Simulation summary

Calculations on tetragonal GaZr2GeTe2 (P-4m2) with r2SCAN+rVV10 yield a formation energy per atom of -0.88 eV/atom.
With PBE, we obtain for rhombohedral ordered Mg0.5Zn0.5Se (R-3m) a frequency of the lowest Γ-point optical mode (negative values denote imaginary frequencies) of 71.27 1/cm.
Calculations on a 2D form of skippenite (Bi2Se2Te) (2 monolayers) with PBE+D3(BJ) yield a cleavage energy of 0.43 J/m2.
With r2SCAN, we obtain for Ni2BeSi (P63/mmc) a net magnetization of 0.00 μ_B/atom.
Calculations on trigonal CaMg2As2 (P-3m1) with r2SCAN+D4 yield a cell volume per atom of 23.1 Å³ per atom. Experiment gives it a volume of 23.26 Å³/atom (diffraction).
Calculations on cubic LiIrPtAl (F-43m) with r2SCAN yield an electrical resistivity of a square nanowire 8 nm wide at 300 K (r2SCAN) of 11.8 uOhm cm.
With WC, we obtain for rock salt ScN (Fm-3m) (biaxially strained by +0.75% in the (001) plane) (remark: without LO-TO splitting) a highest-frequency Γ mode without LO–TO splitting of 321 1/cm. Experiment gives ScN (Fm-3m) a highest zone-centre phonon of 340.7 cm⁻¹ (film, spectroscopic ellipsometry).
With CHGNet 0.3.0+D3(BJ) (machine-learned potential), we obtain for zinc blende BeTe (under uniaxial strain of +1% in the [111] direction) a cell volume per atom of 21.8 Å³ per atom.
Calculations on rhombohedral AcAlF6 (R-3m) (gap: HSE06, wavelength: 150, thickness: 500) with r2SCAN+rVV10 with independent particles and HSE06's gap, where absorption reaches 1 per μm yield a photon energy at α = 1 × 10⁴ cm⁻¹ of 10.53 eV.
Calculations on body-centered cubic W with PBE yield an elastic tensor component C44 of 144.2 GPa, a ν_H of 0.290, a polycrystalline longitudinal sound velocity of 5.167 km s⁻¹, a v_t (polycrystal) of 2.807 km s⁻¹ and a θ_D^el of 369.0 K. Experimentally, it has a C44 of 160.83 GPa (cubic, single crystal, 297 K), a Poisson's ratio of 0.28 (wire), a longitudinal speed of sound of 5.41 km/s (bulk (plate) velocity, drawn), a transverse speed of sound of 2.86 km/s (298 K) and a Debye temperature of 310 K (3-layer polytype, calorimetric, fitted where Cm = half of 3R).
With r2SCAN, we obtain for SrCu (Cmcm) a resistivity ρ at 300 K of 14.2 uOhm cm.
Calculations on cubic MnCo3N (Pm-3m) with PBE yield a net magnetization of 1.58 μ_B/atom.
Calculations on rhombohedral ordered In0.5Ga0.5O (R-3m) with PBEsol (remark: without LO-TO splitting) yield a highest-frequency Γ mode without LO–TO splitting of 616 1/cm.
With SevenNet-l3i5 (machine-learned potential), we obtain for tetragonal ThBiSe (P4/nmm) a G_Hill of 17.32 GPa, an isotropic Young's modulus in the Voigt–Reuss–Hill (VRH) scheme of 48.16 GPa, an elastic tensor component C11 of 96.90 GPa, an elastic tensor component C12 of 82.60 GPa, an elastic tensor component C13 of 44.75 GPa and an elastic tensor component C33 of 121.8 GPa.
Calculations on tetragonal LiAg (P4/mmm) (3/3 SL) with PBE yield a cell volume per atom of 17.7 Å³ per atom. In experiments on LiAg (Pm-3m), the volume is 15.90 Å³/atom (diffraction).
With r2SCAN+U, we obtain for orthorhombic Cs2Co2O5 (Cmc21) a largest site-resolved magnetic moment of 2.79 Bohr magnetons, a saturation magnetization of 0.00 T and an energy advantage of parallel spin alignment over the best alternative arrangement of -274 meV per magnetic atom.
With r2SCAN, we obtain for senarmontite (Sb2O3) a theoretical density of 5.37 g/cc, a decomposition energy ΔE_d (compound minus competing phases) of -57 meV/atom and a cohesion energy of 4.13 eV/atom. Experiment gives it a density of 5.583 g/cm³ (senarmontite, 299 K, X-ray cell volume). Experiment gives Sb2O3 (phase not stated) a cohesive energy of 4.14 eV per atom (heats of formation).
Calculations on the (100) surface of rock-salt ZrS (Fm-3m) with r2SCAN yield a surface energy γ of 0.23 J/m2.
Calculations on tetragonal MoW2 (I4/mmm) (fixed NbW2 cell) with r2SCAN yield a frequency of the lowest Γ-point optical mode (negative values denote imaginary frequencies) of 136.4 1/cm.
With HSE06+D3, we obtain for CaMgAsI (P-3m1) a cell volume per atom of 27.8 Å³ per atom.
With PBEsol, we obtain for hexagonal MoTiN2 (P-6m2) a resistivity ρ at 300 K of 57.2 uOhm cm.
Calculations on orthorhombic Ag3Cu2NiSn2 (Pmm2) with PBEsol yield a density of states within about 0.2 eV of the Fermi energy of 0.335 states/eV per atom.
Calculations on low-temperature monoclinic BaBiO3 (P21/c) with r2SCAN yield a formation energy per atom of -2.00 eV/atom.
Calculations on monoclinic KSb(AsO4)2 (C2/m) with HSE06 yield a calculated E_g of 4.07 eV.
With PBEsol, we obtain for rhombohedral Al2NP (R-3m) a basal-plane resistivity scaling figure of merit (ρ_0λ) of 11.23 10⁻¹⁶ Ω m² and a (ρλ)_c of 19.50 10⁻¹⁶ Ω m².
Calculations on a 2D form of trigonal HfSSe (P3m1) (4 monolayers) with MACE-MPA-0+D3(BJ) (machine-learned potential) yield a cleavage energy of 0.44 J/m2.
Calculations on monoclinic AgCrF3 (C2/c) with r2SCAN+U yield a theoretical density of 5.44 g/cc.
With PBEsol, we obtain for tetragonal Cs2HgO2 (I4/mmm) a calculated minimum vertical band gap of 2.221 eV.
Calculations on wurtzite ZnTe (P63mc) (biaxially strained by -0.5% in the (0001) plane) with PBE (remark: doubtful) yield a static ε_r of 11.4. In the lab, unstrained ZnTe (F-43m) shows a static permittivity of 10.1 (300 K).
Calculations on orthorhombic EuPtAl2 (Cmcm) with r2SCAN yield a theoretical density of 7.91 g/cc, a cohesion energy of 4.70 eV/atom and a density of states at the Fermi energy of 0.68 per eV per atom.
Calculations on cubic Zr3NbN4 (Pm-3m) with PBEsol yield a cell volume per atom of 11.5 Å³ per atom.
Calculations on BaNiAs2 (Cmcm) with r2SCAN yield a formation energy per atom of -0.82 eV/atom.